Calculated properties

Compound & Symmetry & System & Functional & Remark & Result & experiment \\
\hline
rhombohedral CaPd4ZnSb2 (calcium palladium zinc antimonide) & R-3m & recoil-free γ-ray resonance absorption by antimony-121 & r2SCAN meta-GGA & - & Sb isomer shift relative to InSb 1.36 mm/s; electric quadrupole interaction parameter eQV_zz for antimony -1.50 mm/s; EFG V_zz (Sb) 3.41 ×10²¹ V/m²; Sb quadrupolar asymmetry parameter η_Q 0.00 & - \\
B1 cerium nitride & - & under biaxial strain of +0.5% in the (111) plane & r2SCAN meta-GGA & - & atomic volume 16.1 Å3/atom & unstrained CeN (Fm-3m): volume 15.73 Å³/atom (diffraction) \\
B2 RuTi & - & -1% uniaxial deformation along [111] & SevenNet-l3i5 (machine-learned potential) & - & strain energy 0.750 meV atom⁻¹; uniaxial tensile stress (negative in compression) -1.639 GPa & - \\
orthorhombic K2Pd2CoS4 (potassium palladium cobalt sulfide) & Fmmm & opposite spins on successive (001) layers & HSE06 hybrid DFT & - & magnetization M 0.00 μB per atom & - \\
tetragonal ordered Mg0.5Zn0.5O & P-4m2 & - & r2SCAN meta-GGA & - & lowest optical phonon frequency at Γ (imaginary shown as negative) 188.0 cm-1; directionally averaged lattice thermal conductivity κ_L at room temperature 44.02 W/(m K); κ_lat ⊥ c at room temperature 48.45 W/(m K); c-axis component of the lattice thermal conductivity tensor at room temperature 35.17 W/(m K); isotopically pure lattice thermal conductivity κ_pure at room temperature, averaged over x, y and z 48.00 W/(m K) & - \\
triclinic C31H26N2O4S2 & P1 & - & r2SCAN+rVV10 & - & hull distance 215 meV atom⁻¹; cohesion energy 5.13 eV/atom; crystallographic density D_x 1.51 g/cm^3 & - \\
monoclinic BaGa2As2 (barium gallium arsenide) & P2_1/c & (121) facet, terminated by Ga over Ga and BaGaAs, from the bulk band edges & HSE06 hybrid DFT & - & valence band maximum below the vacuum level 4.11 eV & - \\
rhombohedral Cu3Cr8SnS16 (copper chromium tin sulfide) & R3m & for T = 300 K & r2SCAN meta-GGA & - & third- to second-order force ratio F_3/F_2 in percent at classical thermal displacements 17; percentage of the inverse lifetime of heat-carrying phonons due to four-phonon collisions 5; tunnelling contribution as a percentage of thermal conductivity 3 & - \\
SrCuBi & P-6m2 & - & DFT (PBEsol) & - & E_f -0.50 eV/atom & - \\
TaO(PO4) & Pnma & - & HSE06 hybrid DFT & - & calculated bandgap 4.60 eV & - \\
Au2Ag6Bi & Immm & - & r2SCAN meta-GGA & doubtful & near-Fermi-level density of states (DOS, window half-width ≈ 0.2 eV) 0.245 states/eV per atom & - \\
crystalline Ti3ZrC4 deposited on amorphous Al2O3, interfacial oxygen 4.5 nm⁻² & - & - & r2SCAN meta-GGA & a learned potential made the glass & work function of the separated electrode 4.556 eV & - \\
rhombohedral intermetallic Sc4Pt2ZnGa & R-3m & - & r2SCAN meta-GGA & - & resistivity × MFP, worst axis 15.3 ×10⁻¹⁶ Ω m² & - \\
BaMgS2 & Pmmn & - & r2SCAN+rVV10 & - & band-gap shift per unit pressure -24.2 meV/GPa; calculated derivative of the band gap with respect to ln V 1.31 eV; calculated change in the smallest direct energy gap per unit volumetric strain 1.31 eV; bulk modulus B 54.2 GPa & - \\
triclinic AsCaSe3 & P1 & - & r2SCAN+rVV10 & - & bulk modulus 26 GPa & - \\
monoclinic Ba2Sr3CaTe6 (barium strontium calcium telluride) & C2/m & - & r2SCAN+rVV10 & - & hull distance 24 meV atom⁻¹; cohesion energy 4.32 eV/atom; crystallographic density D_x 4.85 g/cm^3; heat of formation with spin-orbit effects included -2.014 eV/atom & - \\
monoclinic HfZrFeSi2 (hafnium zirconium iron silicide) & C2/m & - & r2SCAN meta-GGA & - & plasma energy 1.96 eV; root mean square (RMS) electron velocity on the Fermi surface 2.25 ×10⁵ m/s; bulk resistivity × electron mean free path 31.4 ×10⁻¹⁶ Ω m²; lowest Drude plasma frequency 1.70 eV; largest intraband plasma frequency 2.23 eV; resistivity scaling figure of merit ρλ for the best axis 26.0 ×10⁻¹⁶ Ω m² & - \\
chromium aluminum carbide MAX phase & - & u: 3.0, j: 0.48, double counting: fixed, bands: pbesol, kelvin: 600 & PBEsol+DMFT at 600 K with U = 3 eV, J = 0.48 eV and a fixed double counting & - & magnetic-ion character at the poorer band edge in DMFT, set to 0 if gapless or if a wide band determines the gap 0.00 % & - \\
tetragonal Ba2CdF2Se2 & P-4m2 & - & DFT-LDA & - & atomic volume 23.5 Å3/atom & - \\
Ti2CuAl8 & P4/mmm & - & DFT (PBEsol) & - & lowest optical phonon frequency at Γ (imaginary shown as negative) 125.4 cm-1; phonon-induced electrical resistivity parallel to the basal plane at room temperature 26.71 μΩ cm; phonon-limited electrical resistivity ρ_c at room temperature 31.27 μΩ cm; electron-phonon coupling strength λ 0.424; electron mean free path at room temperature 5.218 nm & - \\
orthorhombic Ge2Pd4Si2Zr3 & Immm & - & r2SCAN meta-GGA & - & resistivity × MFP, worst axis 149 ×10⁻¹⁶ Ω m² & - \\
tetragonal CuHg2InSe4 (copper mercury indium selenide) & I-42m & temperature: 300, grain: 20 & r2SCAN+rVV10 & - & r2SCAN BTE 4ph share of heat-carrying phonon scattering at room temperature 41.3 %; r2SCAN BTE mean free path Λ_50 at 50% thermal conductivity accumulation at room temperature 7.8 nm & - \\
monoclinic STeZr & P2_1/m & orbitals: S Te Zr & r2SCAN+rVV10 & - & E_exf 18.3 meV Å⁻²; S s-projected share of the highest occupied states of the isolated monolayer 0.00 %; S p contribution to the monolayer valence band maximum 21 %; Te s-projected share of the highest occupied states of the isolated monolayer 0.00 %; Te p contribution to the monolayer valence band maximum 70 %; Zr s-projected share of the highest occupied states of the isolated monolayer 0.00 % & - \\
Cu2BeSiTe4 & I-42m & (211) surface & r2SCAN meta-GGA & - & γ_surf 0.41 J m⁻² & - \\
tetragonal intermetallic Sc3CoNiZn & I4/mmm & - & HISS & - & calculated bandgap 0.00 eV & - \\
Sc3CoC4 & Immm & - & r2SCAN meta-GGA & metallic, and in good metals electrons carry most of the heat & Pugh ratio (K/G) 1.39; longitudinal elastic wave velocity (v_l) 8.88 km s⁻¹; sound velocity v_T (shear mode) 5.38 km s⁻¹; mean sound speed 5.95 km s⁻¹; Θ_D 795 K; κ_min 2.2 W/(m K) & - \\
tetragonal intermetallic MoMnCo2 & P4/mmm & - & r2SCAN meta-GGA & - & interband ε_2 at 0.5 eV 34; interband ε_2 at 0.75 eV 38; interband ε_2 at 1 eV 30; interband ε_2 at 1.25 eV 27; interband ε_2 at 1.5 eV 24; interband ε_2 at 2 eV 27 & - \\
rhombohedral Al2BaO7Sb2 & R32 & vacant O site, site (-0.0, 0.59, 0.07), multiplicity 18, Wyckoff letter f & HSE06 hybrid DFT & further charges may be stable & (0/+2) defect level above the top of the valence band 1.82 eV; (0/+2) defect level below the bottom of the conduction band 2.62 eV; acceptor ionization energy (−1/0) 4.33 eV; (−1/0) defect level below the bottom of the conduction band 0.11 eV & - \\
WPt6Cu5 & Cmmm & - & r2SCAN meta-GGA & - & average QTAIM charge of W 1.42 e; average QTAIM charge of Pt -0.53 e; average QTAIM charge of Cu 0.35 e & - \\
orthorhombic MgSn2O3 (magnesium tin oxide) & Pnma & - & r2SCAN meta-GGA & - & Pugh ratio (K/G) 1.55; longitudinal elastic wave velocity (v_l) 4.23 km s⁻¹; sound velocity v_T (shear mode) 2.49 km s⁻¹; mean sound speed 2.76 km s⁻¹; Θ_D 329 K; κ_min 0.82 W/(m K) & - \\
tetragonal HfTi2AuN (hafnium titanium gold nitride) & P4/mmm & - & r2SCAN meta-GGA & - & CIE 1976 lightness 76; CIE a* 3; b* coordinate in CIELAB colour space -3; chroma in the CIE L*a*b* colour space 4 & - \\
monoclinic Ba6BrI3P2 & C2/m & - & r2SCAN+rVV10 & - & Bader volume averaged over Ba sites 30.5 Å³; Bader volume averaged over P sites 43.8 Å³; Bader volume averaged over I sites 52.1 Å³; Bader volume averaged over Br sites 39.9 Å³ & - \\